DFT results

C14H8Br2N2O2Re (P-1) was studied in HSE06, where its computed least direct gap equals 1.40 eV.
Within r²SCAN+rVV10, CdSn2O2IBr (Cm) is found to have an electron mass within layers of 0.30 m_e, an electron density of states mass of 0.56 m_e, an effective density of conduction states at 300 K of 1e+19 per cm³, a distance to the next conduction band of 0.62 eV, a hole mass of 0.87 m_e and a hole mass within layers of 0.63 m_e.
Within HSE06, the Ga_As–B_Ga pair in zinc-blende gallium(III) arsenide (F-43m) (remark: B_Ga–Ga_As can rearrange into a lower defect; shallow levels aren't counted) is found to have a highest stable charge of 1 e.
Hf5ZrZn2O2 (Amm2) (under 8 GPa) was studied in PET-OMAD-S (machine-learned potential), where its volume equals 15.1 Å³ per atom.
ScPt3Ga2 (P6_3/mmc) was studied in r2SCAN, where its wavelength (dip in reflectance) equals 520 nm and its reflectance (dip in reflectance) equals 36 %.
CrSeS (P6_3mc) was studied in r²SCAN+rVV10, where its electron effective mass equals 2.00 electron masses.
Within r²SCAN+rVV10 with HSE06 band edges, a F_S center in AgInTeS (Cc) (in the growth limit that most favours this defect) is found to have a formation energy with Fermi level at valence band top (charge +1) of 0.58 eV and a formation energy with Fermi level at valence band top (charge -1) of 2.44 eV.
cubic BaZrO3(100) deposited on cubic Si(100) was studied in r²SCAN+rVV10 with HSE06 band edges, where its valence offset (film less substrate) equals -3.16 eV and its conduction offset (film less substrate) equals 0.40 eV.
Within r2SCAN, BaNi5As2 (Immm) is found to have a magnetisation of 0.096 T and a spin polarisation at Fermi level of -10 %.
C substituting for N (site 2 of 4) in Ga6AlN7 (I-4m2) (7.14% C) was studied in HSE06 (remark: doubtful: the run may have ended in a false, metastable or unconverged electronic or spin state), where its computed widest gap near the Fermi level equals 2.507 eV, its net spin moment of the cell equals 0.333 μB and its largest spin moment on one atom equals 0.102 μB.
Within HSE06, GdBiO4 (C2/c) is found to have an electronic permittivity of 4.86, a refractive index of 2.21, a birefringence of 0.167, a reflectance below the gap of 0.141 and an electronic polarisability of 10.9 Å³ per formula unit.
Within r²SCAN+rVV10, a two-dimensional crystal of hafnium disulphide (R-3m) (4-layer-thick film) is found to have a cleavage energy of 0.31 J/m².
Within r2SCAN, Sc2HfNbO (P4/mmm) is found to have a reflectance (450 nm) of 53 %, a reflectance (550 nm) of 56 %, a reflectance (633 nm) of 57 % and a reflectance (650 nm) of 57 %.
Rh3Au2Bi8 (Cmmm) was studied in r²SCAN+rVV10, where its width of hyperbolic range equals 0.00 eV and its mean interband ε2 from 800 to 2500 nm equals 42.
Within r2SCAN, Y5Hf3N8 (R-3m) is found to have a bulk modulus of 209 GPa.
Free holes in Y3ScS6 (P2_1/m) was studied in r²SCAN with spin–orbit coupling, where its highest power factor over relaxation time (300 K) equals 5.2 ×10¹⁰ W/(m K² s), its highest power factor over relaxation time (600 K) equals 9.7 ×10¹⁰ W/(m K² s) and its highest power factor over relaxation time (900 K) equals 12 ×10¹⁰ W/(m K² s).
Within PBEsol, Nb3V2N6 (P6_3/mcm) is found to have a formation energy of -1.18 eV per atom.
Within r2SCAN, Zr2Rh12Si7 (P-3) is found to have an electrons per atom (filled shells, Zr 4d) of 2.8, a band centre from the Fermi level (filled shells, Zr 4d) of -2.82 eV, an electrons per atom (filled shells, Rh 4d) of 8.4, a band centre from the Fermi level (filled shells, Rh 4d) of -3.28 eV, an electrons per atom (filled shells, Si 3p) of 2.7 and a band centre from the Fermi level (filled shells, Si 3p) of -4.49 eV.
Within HSE06, the (101) surface of BaMn2P2 (I4/mmm) (ending in half a plane of Ba over Mn, from the bulk band edges) is found to have a surface electron affinity of 1.59 eV.
Within r2SCAN, Sc4AsTe3 (Cmmm) is found to have a shear modulus of 41.4 GPa, a Young's modulus of 104 GPa, a Poisson ratio of 0.26, a density of 5.44 g/cm³, a hydrostatic bulk modulus of 70.7 GPa and a universal anisotropy index of 0.73.
CaPbLa2O6 (R3) was studied in r2SCAN, where its field gradient Vzz (Ca) equals 1.64 ×10²¹ V/m², its field gradient's asymmetry (Ca) equals 0.00, its quadrupole coupling size (Ca) equals 1.62 MHz, its highest NQR line (Ca) equals 0.346 MHz, its field gradient Vzz (Pb) equals 3.71 ×10²¹ V/m² and its field gradient's asymmetry (Pb) equals 0.00.
Within r2SCAN, TiNb2Rh3 (Cmmm) is found to have an electrons per atom (filled shells, Ti 3d) of 2.7, a band centre from the Fermi level (filled shells, Ti 3d) of -2.73 eV, an electrons per atom (filled shells, Nb 4d) of 4.1, a band centre from the Fermi level (filled shells, Nb 4d) of -2.67 eV, an electrons per atom (filled shells, Rh 4d) of 8.2 and a band centre from the Fermi level (filled shells, Rh 4d) of -3.36 eV.
Within r2SCAN, La2Rh7 (R-3m) is found to have a volume of 17.8 Å³ per atom. Experimentally, La2Rh7 (P63/mmc) has a volume of 17.63 Å³/atom (diffraction).
PbBi8Sc7Te24 (R3m) was studied in r²SCAN+rVV10, where its magnetic moment equals 0.00 μB per atom.